We ran PBEsol on rhombohedral CdZnS2 in No. 160 and found that its lowest zone-center optical phonon frequency (negative if imaginary) is 52.19 cm^-1, its mean coefficient of linear thermal expansion at T = 300 K is 5.776 10⁻⁶/K, its average Grüneisen parameter at 300 K is 0.676, its isobaric heat capacity Cp at T = 300 K is 91.76 J/(mol K) and its S at 298.15 K is 131.44 J/(mol K).
When MoB2 in P63/mmc is calculated with PET-OMAD-S (machine-learned potential), the lowest zone-center optical phonon frequency (negative if imaginary) is 179.8 cm^-1, the mean coefficient of linear thermal expansion at T = 300 K is 4.799 10⁻⁶/K, the linear thermal expansivity normal to the c-axis at 300 K is 4.933 10⁻⁶/K, the linear expansion coefficient α∥c at 300 K is 4.530 10⁻⁶/K, the average Grüneisen parameter at 300 K is 1.355 and the isobaric heat capacity Cp at T = 300 K is 48.24 J/(mol K). As measured, MoB2 (P6/mmm) has a linear thermal expansion coefficient of 6.4 10⁻⁶/K (in the basal plane, 300 K, high-temperature X-ray powder diffraction). As measured, MoB2 (phase not stated) has a linear thermal expansion coefficient of 7.7 10⁻⁶/K and a linear thermal expansion coefficient of 10 10⁻⁶/K (along c, 300 to 900 K).
When zircon-type YAsO4 in I41/amd is calculated with PBEsol, the lowest zone-center optical phonon frequency (negative if imaginary) is 85.09 cm^-1, the mean coefficient of linear thermal expansion at T = 300 K is 3.939 10⁻⁶/K, the average Grüneisen parameter at 300 K is 0.669, the isobaric heat capacity Cp at T = 300 K is 111.66 J/(mol K) and the S at 298.15 K is 114.78 J/(mol K). Experimentally, YAsO4 (I41/amd) has a heat capacity of 120.75 J/(mol K) (single crystal, 298.15 K).
We ran PET-OMAD-S (machine-learned potential) on wurtzite ZnTe and found that its lowest zone-center optical phonon frequency (negative if imaginary) is 41.48 cm^-1, its mean coefficient of linear thermal expansion at T = 300 K is 10.16 10⁻⁶/K, its linear thermal expansivity normal to the c-axis at 300 K is 9.591 10⁻⁶/K, its linear expansion coefficient α∥c at 300 K is 11.29 10⁻⁶/K, its average Grüneisen parameter at 300 K is 1.025 and its isobaric heat capacity Cp at T = 300 K is 48.52 J/(mol K). In the lab, ZnTe (F-43m) shows a linear thermal expansion coefficient of 8.33 10⁻⁶/K (298 K), a linear thermal expansion coefficient of 8.2 10⁻⁶/K (300 K) and a heat capacity of 11.9 cal/(mol K). In the lab, ZnTe (sphalerite, F-43m) shows a linear thermal expansion coefficient of 8.19 10⁻⁶/K (300 K). In the lab, ZnTe (zincblende, F-43m) shows a Grüneisen parameter of 0.07 (low-temperature limit, from thermal expansion).
When wolframite-type ScTaO4 in P2/c is calculated with PET-OMAD-S (machine-learned potential), the lowest zone-center optical phonon frequency (negative if imaginary) is 112.1 cm^-1, the mean coefficient of linear thermal expansion at T = 300 K is 4.043 10⁻⁶/K, the average Grüneisen parameter at 300 K is 0.781, the isobaric heat capacity Cp at T = 300 K is 113.58 J/(mol K) and the S at 298.15 K is 108.72 J/(mol K).
When tetragonal ScAu2 in No. 139 is calculated with PET-OMAD-S (machine-learned potential), the lowest zone-center optical phonon frequency (negative if imaginary) is 98.13 cm^-1, the mean coefficient of linear thermal expansion at T = 300 K is 12.51 10⁻⁶/K, the linear thermal expansivity normal to the c-axis at 300 K is 12.38 10⁻⁶/K, the linear expansion coefficient α∥c at 300 K is 12.77 10⁻⁶/K, the average Grüneisen parameter at 300 K is 2.144 and the isobaric heat capacity Cp at T = 300 K is 73.68 J/(mol K).
When fluorite-type PtSn2 is calculated with PBEsol, the lowest zone-center optical phonon frequency (negative if imaginary) is 131.3 cm^-1, the mean coefficient of linear thermal expansion at T = 300 K is 11.49 10⁻⁶/K, the average Grüneisen parameter at 300 K is 2.040, the isobaric heat capacity Cp at T = 300 K is 75.12 J/(mol K) and the S at 298.15 K is 128.49 J/(mol K).
We ran PBEsol on cubic VZn3 in No. 221 (under 8 GPa) and found that its lowest zone-center optical phonon frequency (negative if imaginary) is 177.6 cm^-1, its mean coefficient of linear thermal expansion at T = 300 K is 9.669 10⁻⁶/K, its average Grüneisen parameter at 300 K is 1.631, its isobaric heat capacity Cp at T = 300 K is 94.64 J/(mol K) and its S at 298.15 K is 114.72 J/(mol K).
We ran PBEsol on trigonal Ga2AlAs3 in No. 156 and found that its lowest zone-center optical phonon frequency (negative if imaginary) is 57.61 cm^-1, its mean coefficient of linear thermal expansion at T = 300 K is 5.126 10⁻⁶/K, its linear thermal expansivity normal to the c-axis at 300 K is 5.075 10⁻⁶/K, its linear expansion coefficient α∥c at 300 K is 5.229 10⁻⁶/K, its average Grüneisen parameter at 300 K is 0.650 and its isobaric heat capacity Cp at T = 300 K is 137.52 J/(mol K).
When Heusler TiNi2Ga in Fm-3m is calculated with PBEsol, the lowest zone-center optical phonon frequency (negative if imaginary) is 123.1 cm^-1, the mean coefficient of linear thermal expansion at T = 300 K is 12.03 10⁻⁶/K, the average Grüneisen parameter at 300 K is 2.074, the isobaric heat capacity Cp at T = 300 K is 97.68 J/(mol K) and the S at 298.15 K is 129.32 J/(mol K).
We ran PBEsol on cubic WV2Ru in No. 225 and found that its lowest zone-center optical phonon frequency (negative if imaginary) is 206.2 cm^-1, its mean coefficient of linear thermal expansion at T = 300 K is 6.030 10⁻⁶/K, its average Grüneisen parameter at 300 K is 1.747, its isobaric heat capacity Cp at T = 300 K is 93.92 J/(mol K) and its S at 298.15 K is 110.24 J/(mol K).
When rhombohedral NaInO2 in No. 166 is calculated with PBEsol, the lowest zone-center optical phonon frequency (negative if imaginary) is 147.3 cm^-1, the mean coefficient of linear thermal expansion at T = 300 K is 14.05 10⁻⁶/K, the linear thermal expansivity normal to the c-axis at 300 K is 10.41 10⁻⁶/K, the linear expansion coefficient α∥c at 300 K is 21.35 10⁻⁶/K, the average Grüneisen parameter at 300 K is 1.450 and the isobaric heat capacity Cp at T = 300 K is 85.64 J/(mol K).
When orthorhombic NbMo3 in No. 65 is calculated with PET-OMAD-S (machine-learned potential), the lowest zone-center optical phonon frequency (negative if imaginary) is 107.6 cm^-1, the mean coefficient of linear thermal expansion at T = 300 K is 5.300 10⁻⁶/K, the average Grüneisen parameter at 300 K is 1.500, the isobaric heat capacity Cp at T = 300 K is 93.80 J/(mol K) and the S at 298.15 K is 117.52 J/(mol K).
We ran PBEsol on ZrRuSb in F-43m and found that its lowest zone-center optical phonon frequency (negative if imaginary) is 160.3 cm^-1, its mean coefficient of linear thermal expansion at T = 300 K is 7.589 10⁻⁶/K, its average Grüneisen parameter at 300 K is 1.724, its isobaric heat capacity Cp at T = 300 K is 74.91 J/(mol K) and its S at 298.15 K is 108.21 J/(mol K).
We ran PET-OMAD-S (machine-learned potential) on chalcopyrite LiGaSe2 and found that its lowest zone-center optical phonon frequency (negative if imaginary) is 67.58 cm^-1, its mean coefficient of linear thermal expansion at T = 300 K is 10.34 10⁻⁶/K, its average Grüneisen parameter at 300 K is 0.704, its isobaric heat capacity Cp at T = 300 K is 91.76 J/(mol K) and its S at 298.15 K is 132.36 J/(mol K). As measured, LiGaSe2 (Pna21) has a heat capacity of 96.2 J/(mol K) (295 K, calorimetry).
When L12 ScAl3 (under 20 GPa) is calculated with PBEsol, the lowest zone-center optical phonon frequency (negative if imaginary) is 307.7 cm^-1, the mean coefficient of linear thermal expansion at T = 300 K is 6.342 10⁻⁶/K, the average Grüneisen parameter at 300 K is 1.307, the isobaric heat capacity Cp at T = 300 K is 84.36 J/(mol K) and the S at 298.15 K is 73.96 J/(mol K). In experiments on ScAl3 (Pm-3m) at ambient pressure, the linear thermal expansion coefficient is 16 10⁻⁶/K (polycrystal, 298 to 1173 K, push-rod dilatometry).
We ran LDA on wurtzite BP in P63mc and found that its lowest zone-center optical phonon frequency (negative if imaginary) is 213.0 cm^-1, its mean coefficient of linear thermal expansion at T = 300 K is 2.739 10⁻⁶/K, its linear thermal expansivity normal to the c-axis at 300 K is 2.661 10⁻⁶/K, its linear expansion coefficient α∥c at 300 K is 2.895 10⁻⁶/K, its average Grüneisen parameter at 300 K is 0.679 and its isobaric heat capacity Cp at T = 300 K is 29.12 J/(mol K). In experiments on BP (F-43m), the linear thermal expansion coefficient is 3.6 10⁻⁶/K (300 K). In experiments on BP (zincblende, F-43m), the linear thermal expansion coefficient is 3.65 10⁻⁶/K and the heat capacity is 30.25 J/(mol K) (298.15 K).
We ran PBEsol on A15 V3Pt in Pm-3n and found that its lowest zone-center optical phonon frequency (negative if imaginary) is 92.48 cm^-1, its mean coefficient of linear thermal expansion at T = 300 K is 6.947 10⁻⁶/K, its average Grüneisen parameter at 300 K is 1.705, its isobaric heat capacity Cp at T = 300 K is 96.44 J/(mol K) and its S at 298.15 K is 117.24 J/(mol K).
We ran PBEsol on NbTiMo2 in Fm-3m and found that its lowest zone-center optical phonon frequency (negative if imaginary) is 181.2 cm^-1, its mean coefficient of linear thermal expansion at T = 300 K is 6.887 10⁻⁶/K, its average Grüneisen parameter at 300 K is 1.711, its isobaric heat capacity Cp at T = 300 K is 97.00 J/(mol K) and its S at 298.15 K is 122.08 J/(mol K).
We ran PBEsol on cubic Li2AgSn in No. 216 and found that its lowest zone-center optical phonon frequency (negative if imaginary) is 127.4 cm^-1, its mean coefficient of linear thermal expansion at T = 300 K is 21.74 10⁻⁶/K, its average Grüneisen parameter at 300 K is 1.587, its isobaric heat capacity Cp at T = 300 K is 94.56 J/(mol K) and its S at 298.15 K is 130.88 J/(mol K).
We ran PBEsol on tetragonal SrAg2Si2 in No. 139 and found that its lowest zone-center optical phonon frequency (negative if imaginary) is 90.88 cm^-1, its mean coefficient of linear thermal expansion at T = 300 K is 14.90 10⁻⁶/K, its average Grüneisen parameter at 300 K is 1.871, its isobaric heat capacity Cp at T = 300 K is 120.60 J/(mol K) and its S at 298.15 K is 175.05 J/(mol K).
We ran PBEsol on Al3P2N in P3m1 and found that its lowest zone-center optical phonon frequency (negative if imaginary) is 86.78 cm^-1, its mean coefficient of linear thermal expansion at T = 300 K is 5.965 10⁻⁶/K, its linear thermal expansivity normal to the c-axis at 300 K is 9.639 10⁻⁶/K, its linear expansion coefficient α∥c at 300 K is -1.383 10⁻⁶/K, its average Grüneisen parameter at 300 K is 0.931 and its isobaric heat capacity Cp at T = 300 K is 119.16 J/(mol K).
We ran PBEsol on rhombohedral KYO2 in No. 166 and found that its lowest zone-center optical phonon frequency (negative if imaginary) is 106.8 cm^-1, its mean coefficient of linear thermal expansion at T = 300 K is 12.60 10⁻⁶/K, its linear thermal expansivity normal to the c-axis at 300 K is 9.849 10⁻⁶/K, its linear expansion coefficient α∥c at 300 K is 18.10 10⁻⁶/K, its average Grüneisen parameter at 300 K is 1.440 and its isobaric heat capacity Cp at T = 300 K is 87.44 J/(mol K).